Simulation summary

compound & space group & system & functional & result & experimental value \\
\hline
Li₂O₄SbTl & I4̄2m, tetragonal & - & GAM & second-order elastic constant C33 54.24 GPa; second-order elastic constant C44 15.43 GPa; Hill-averaged Poisson ratio 0.338; polycrystalline longitudinal sound velocity 3.514 km s⁻¹; speed of sound (shear waves, polycrystal) 1.736 km s⁻¹; Θ_D (elastic) 233.2 K & - \\
ScPdIn2 & P4/mmm & - & DFT-PBEsol & second-order elastic constant C33 118.6 GPa; second-order elastic constant C44 59.88 GPa; unscreened plasma energy averaged over polarisation directions 4.819 eV; free-carrier plasma energy in the ab plane 4.698 eV; Drude ħω_p (c-axis component) 5.053 eV; (ρλ)_avg over directions 11.22 10⁻¹⁶ Ω m² & - \\
Ba₅O₄ & I4/m, tetragonal & - & DFT-PBEsol & second-order elastic constant C33 93.56 GPa; second-order elastic constant C44 29.00 GPa; Hill-averaged Poisson ratio 0.258; polycrystalline longitudinal sound velocity 3.872 km s⁻¹; speed of sound (shear waves, polycrystal) 2.212 km s⁻¹; Θ_D (elastic) 255.8 K & - \\
NPbScTi & P3̄m1, trigonal & constrained to the ScTiSnN lattice & DFT-PBEsol & second-order elastic constant C33 261.1 GPa; second-order elastic constant C44 76.70 GPa; Hill-averaged Poisson ratio 0.258; polycrystalline longitudinal sound velocity 5.521 km s⁻¹; speed of sound (shear waves, polycrystal) 3.154 km s⁻¹; Θ_D (elastic) 420.4 K & - \\
CN₄Nb₄W & P6̄m2, hexagonal & - & DFT-PBEsol & second-order elastic constant C33 786.5 GPa; second-order elastic constant C44 199.9 GPa; Hill-averaged Poisson ratio 0.237; polycrystalline longitudinal sound velocity 8.026 km s⁻¹; speed of sound (shear waves, polycrystal) 4.711 km s⁻¹; Θ_D (elastic) 707.0 K & - \\
Ta2AlC MAX phase & P63/mmc & - & LAK & second-order elastic constant C33 349 GPa; second-order elastic constant C44 162 GPa; second-order elastic constant C66 109 GPa & - \\
Cs2AgBiBr6 & Fm-3m & - & BLYP & second-order elastic constant C33 21.9 GPa; second-order elastic constant C44 5.9 GPa; second-order elastic constant C66 5.9 GPa & C44 8.56 GPa (single crystal, inelastic X-ray scattering) \\
BaInP & P4/nmm, tetragonal & - & DFT-PBEsol & second-order elastic constant C33 90.08 GPa; second-order elastic constant C44 9.68 GPa; Hill-averaged Poisson ratio 0.280; polycrystalline longitudinal sound velocity 3.433 km s⁻¹; speed of sound (shear waves, polycrystal) 1.898 km s⁻¹; Θ_D (elastic) 199.0 K & - \\
AuCaNiSi₂ & I4̄m2, tetragonal & - & HSE12s & second-order elastic constant C33 193.4 GPa; second-order elastic constant C44 53.58 GPa; Hill-averaged Poisson ratio 0.309; polycrystalline longitudinal sound velocity 5.003 km s⁻¹; speed of sound (shear waves, polycrystal) 2.628 km s⁻¹; Θ_D (elastic) 340.3 K & - \\
B2 cesium bromide & - & - & PBE0 & second-order elastic constant C33 28.5 GPa; second-order elastic constant C44 5.7 GPa; second-order elastic constant C66 5.7 GPa & C44 7.5 GPa (single crystal, 293 K, ultrasonic) \\
CTeV₂ & P6₃/mmc, hexagonal & - & DFT-PBEsol & second-order elastic constant C33 267.9 GPa; second-order elastic constant C44 50.44 GPa; Hill-averaged Poisson ratio 0.315; polycrystalline longitudinal sound velocity 5.831 km s⁻¹; speed of sound (shear waves, polycrystal) 3.029 km s⁻¹; Θ_D (elastic) 424.9 K & - \\
La3As2S & P-3m1 & - & DFT-HSE06 & second-order elastic constant C33 112.0 GPa; second-order elastic constant C44 59.61 GPa; Hill-averaged Poisson ratio 0.247; polycrystalline longitudinal sound velocity 4.759 km s⁻¹; speed of sound (shear waves, polycrystal) 2.758 km s⁻¹; Θ_D (elastic) 299.9 K & - \\
MgIrNi2C & P4/mmm & - & DFT-PBEsol & second-order elastic constant C33 546.6 GPa; second-order elastic constant C44 66.23 GPa; unscreened plasma energy averaged over polarisation directions 3.733 eV; free-carrier plasma energy in the ab plane 3.422 eV; Drude ħω_p (c-axis component) 4.287 eV; (ρλ)_avg over directions 12.82 10⁻¹⁶ Ω m² & - \\
ordered Hf₀.₅Zr₀.₅Sb₀.₅P₀.₅ & R3m, rhombohedral & - & DFT-PBEsol & second-order elastic constant C33 212.0 GPa; second-order elastic constant C44 117.2 GPa; Hill-averaged Poisson ratio 0.252; polycrystalline longitudinal sound velocity 5.135 km s⁻¹; speed of sound (shear waves, polycrystal) 2.957 km s⁻¹; Θ_D (elastic) 358.2 K & - \\
Ca₂YZn₃ & P4/mmm, tetragonal & - & DFT-PBEsol & second-order elastic constant C33 67.00 GPa; second-order elastic constant C44 37.56 GPa; Hill-averaged Poisson ratio 0.254; polycrystalline longitudinal sound velocity 4.252 km s⁻¹; speed of sound (shear waves, polycrystal) 2.442 km s⁻¹; Θ_D (elastic) 284.3 K & - \\
F₆GeInNa & P312, trigonal & - & DFT-PBEsol & second-order elastic constant C33 26.91 GPa; second-order elastic constant C44 8.94 GPa; Hill-averaged Poisson ratio 0.359; polycrystalline longitudinal sound velocity 3.173 km s⁻¹; speed of sound (shear waves, polycrystal) 1.487 km s⁻¹; Θ_D (elastic) 194.2 K & - \\